DFT results

Pt7Zn (Fm-3m); PBEsol (remark: doubtful); density of electronic states g(E) within roughly 0.2 eV on either side of the Fermi level 1.024 states/eV per atom
Mg6Rh2Pt (P-3m1); PBEsol; density of electronic states g(E) within roughly 0.2 eV on either side of the Fermi level 0.295 states/eV per atom; Voigt–Reuss–Hill shear modulus 42.07 GPa; E_Hill 108.4 GPa; c11 164.5 GPa; c12 67.49 GPa; c13 37.93 GPa
L12 Fe3Ge; vdW-DF2; density of electronic states g(E) within roughly 0.2 eV on either side of the Fermi level 0.798 states/eV per atom; avg. Fermi velocity v_F 2.846 10⁵ m/s; spin polarisation near the Fermi level -20.13 %; largest single-site spin moment (m_max) 2.278 μ_B; vs lab value: ordered moment 2.2 μB (for Fe, by magnetisation measurements)
In3As2Sb (Immm); SCAN+rVV10; density of electronic states g(E) within roughly 0.2 eV on either side of the Fermi level 0.522 states/eV per atom
Tm2In (P6_3/mmc), pressure: 3 GPa; HSE06 (remark: doubtful: the cells may be in different spin or electronic states, so their differences needn't come from the stated change); density of electronic states g(E) within roughly 0.2 eV on either side of the Fermi level 0.365 states/eV per atom; spin polarisation near the Fermi level -53.52 %; largest single-site spin moment (m_max) 1.988 μ_B
MnZnSe2 (R-3m); r2SCAN (remark: not the ground state); density of electronic states g(E) within roughly 0.2 eV on either side of the Fermi level 0.109 states/eV per atom; spin polarisation near the Fermi level 99.94 %; largest single-site spin moment (m_max) 4.543 μ_B
gamma′-TiCo3, (001) biaxial strain, ε = -1.5%; r2SCAN (remark: doubtful); density of electronic states g(E) within roughly 0.2 eV on either side of the Fermi level 0.781 states/eV per atom; avg. Fermi velocity v_F 2.838 10⁵ m/s; spin polarisation near the Fermi level -91.87 %; largest single-site spin moment (m_max) 1.370 μ_B; E(ε) − E(0) 2.164 meV per atom; average in-plane stress (tensile positive) -2.197 GPa
ScZrRuCo (F-43m), same cell size and shape as ScZrRuIr; MS-B86bl (remark: doubtful: the cells may be in different spin or electronic states, so their differences needn't come from the stated change); density of electronic states g(E) within roughly 0.2 eV on either side of the Fermi level 0.428 states/eV per atom; avg. Fermi velocity v_F 4.898 10⁵ m/s